Calculated properties

formula & symmetry & theory & theoretical band gap [eV] & observed \\
\hline
trigonal Ba$_3$MnTi$_2$O$_8$ & P$\bar{3}$m1 & HSE & 4.5 & - \\
alpha-beryllium dihydride & - & vdW-DF3-opt2 & 5.4 & - \\
rhombohedral Mn$_4$CrF$_{10}$ & R$\bar{3}$m & HSE & 2.9 & - \\
MgTe & F-43m & LDA & 2.4 & band gap 3.5 eV (quoted in the Experimental column of Table 1) \\
SO2 & Ama2 & LDA & 4.2 & - \\
tetragonal In$_2$GaP$_3$ & I$\bar{4}$m2 & GGA-PBEsol & 0.8 & - \\
triclinic RbNa$_2$MnI$_6$ & P1 & r2SCAN+U+rVV10 & 0.0 & - \\
trigonal ordered HgSe$_{0.375}$Te$_{0.625}$ & P3m1 & HSE & 0.0 & - \\